Compound, Space group, Case, Theory, Remark, Result, expt.
orthorhombic ordered SnSe1.5S0.5, Pmn21, -, r2SCAN+rVV10 shifted to the HSE06 gap, -, refractive index at long wavelengths 2.95; electronic permittivity 8.68; refractive index at 589 nm 3.49; birefringence at long wavelengths 0.082; birefringence at 589 nm 0.198; onset of direct absorption at 1 per μm 1.84 eV, -
monoclinic InCr2F6, C2, -, r2SCAN+U, -, volume 16.6 Å³/atom, -
orthorhombic KCuSe, Pnma, -, r2SCAN+rVV10, -, energy above competing phases 36 meV/atom, -
orthorhombic ZnGaAl4, Cmcm, -, r²SCAN, -, width of hyperbolic range 0.00 eV; mean interband ε2 from 800 to 2500 nm 97, -
tetragonal cadmium sulfide (CdS), I-4m2, fixed MnS cell, SCAN, -, mean electron mass 0.17 m_e, "unstrained CdS (hexagonal, P63mc): electron mass 0.21 m_e"
monoclinic HgH2F3, P21/m, -, HSE06, -, calculated band gap with spin-orbit coupling 0.00 eV, -
tetragonal ordered Hg0.5Zn0.5Se, I-42d, -, HSE06 with spin–orbit coupling, -, undoped conductivity over relaxation time (600 K) 0.00046 ×10¹⁸ per Ω m s; undoped conductivity over relaxation time (900 K) 0.017 ×10¹⁸ per Ω m s, -
delafossite silver indium oxide, -, point defect Cl_O, r2SCAN with HSE06 band edges, further charges may be stable, transition level above valence band (+1/0) 1.56 eV; transition level below conduction band (+1/0) 0.06 eV, -
orthorhombic SrAg2BSe4, I222, -, r²SCAN, -, field gradient Vzz (Ag) 7.19 ×10²¹ V/m²; field gradient's asymmetry (Ag) 0.79; field gradient Vzz (Sr) -2.62 ×10²¹ V/m²; field gradient's asymmetry (Sr) 0.08; quadrupole coupling size (Sr) 19.3 MHz; highest NQR line (Sr) 3.22 MHz, -
orthorhombic CaScAlSi2, Pnma, -, r²SCAN, -, shear modulus 64 GPa; Young's modulus 153 GPa, -
rhombohedral CaTi(BO3)2, R-3, -, r²SCAN, without LO-TO splitting, top optical phonon 1227 cm-1, -
C2/c SrGa4O7(001) on F-43m CdTe(110), -, -, r2SCAN+rVV10, -, work of separation 0.769 J/m²; shortest distance across 2.17 Å; interface dipole 0.837 eV, -
tetragonal Sr4Ag2N, I4/mmm, -, r²SCAN, -, permittivity at 633 nm (ε1) 0.27; permittivity at 633 nm (ε2) 6.5, -
trigonal Ga6W11Te5Se6S17, P3, -, r2SCAN+rVV10, -, net moment 0.00 μB/atom, -
monoclinic AuGeP, C2, -, r²SCAN, -, gap slope with pressure -2.6 meV/GPa; calculated gap slope with log volume 0.20 eV; hydrostatic bulk modulus 77.3 GPa, -
Ca2MgAg4Al3, P-4m2, -, r²SCAN, -, permittivity at 633 nm (ε1) -16; permittivity at 633 nm (ε2) 10, -
rhombohedral ScHf, R-3m, -, r²SCAN, -, electrons outside the atoms per formula unit 0.18, -
trigonal K6O2S, P-31m, under an applied pressure of 6 GPa, LDA, -, lowest optical phonon at the zone centre (negative if imaginary) -127.0 cm⁻¹, -
triclinic CuMn2(PO4)2, P-1, -, r2SCAN+U, -, bulk modulus 88 GPa, -
hexagonal Ti5AuSb3, P63/mcm, -, r²SCAN, -, states at the Fermi level per eV per atom of its element (Ti 3d) 0.65; states at the Fermi level per eV per atom of its element (Au 5d) 0.098; states at the Fermi level per eV per atom of its element (Sb 5s) 0.006; states at the Fermi level per eV per atom of its element (Sb 5p) 0.059, -
monoclinic Mg2Ni2In3, C2/m, -, r²SCAN, -, width of hyperbolic range 0.00 eV; mean interband ε2 from 800 to 2500 nm 32, -
cubic ScCo2Sn, Fm-3m, (001) in-plane biaxial strain of -1.5%, PBEsol, -, "density of states within about 0.2 eV of the Fermi level 0.405 states/eV per atom; mean Fermi velocity 3.876 10⁵ m/s; spin polarisation near the Fermi level 72.43 %; largest spin moment on one atom 0.616 μB; energy relative to the unstrained cell 5.315 meV/atom; mean in-plane stress, positive in tension -3.890 GPa", "unstrained ScCo2Sn (Fm-3m): ordered moment 0.55 μB (for Co, magnetization at 5 K)"
SnSe3, P-3m1, -, r2SCAN+rVV10, -, volume 25.8 Å³/atom, -
orthorhombic Pd2Cu7Sn3, Imm2, fixed Ni2Cu7Sn3 cell, HSE06, -, calculated band gap 0.00 eV, -
trigonal Ag2Sc2TiS6, P-31m, -, r²SCAN, -, energy above hull 18 meV/atom; cohesive energy 4.73 eV/atom; density 4.20 g/cm³, -
LuBr2Cl, C2, -, HSE06, -, calculated least direct gap 5.34 eV; calculated band gap with spin-orbit coupling 5.13 eV; calculated least direct gap with spin-orbit coupling 5.29 eV, -
monoclinic ordered Ta0.5Nb0.5As0.5P0.5, Pc, (010) in-plane biaxial strain of +0.5%, SOGGA, -, "energy relative to the unstrained cell 1.043 meV/atom; mean in-plane stress, positive in tension 2.261 GPa", -
orthorhombic Rh3Pt3Zn2, Pmmm, -, r²SCAN, -, permittivity at 633 nm (ε1) -24; permittivity at 633 nm (ε2) 23, -
K3ScF6, P21/c, -, HSE06, -, calculated least direct gap 9.09 eV; calculated band gap with spin-orbit coupling 9.00 eV, -
Ti5NiSb2, I4/mcm, -, r²SCAN, -, field gradient Vzz (Ni) 2.17 ×10²¹ V/m²; field gradient's asymmetry (Ni) 0.00; quadrupole coupling size (Ni) 8.51 MHz; highest NQR line (Ni) 4.25 MHz; field gradient Vzz (Sb) 12.7 ×10²¹ V/m²; field gradient's asymmetry (Sb) 0.82, -
Ca2As2O7, Imma, -, HSE06, -, calculated least direct gap 3.39 eV, -
Ta(110) on HfO2(111) (baddeleyite structure), -, -, r2SCAN+rVV10, -, spacing 1.37 Å, -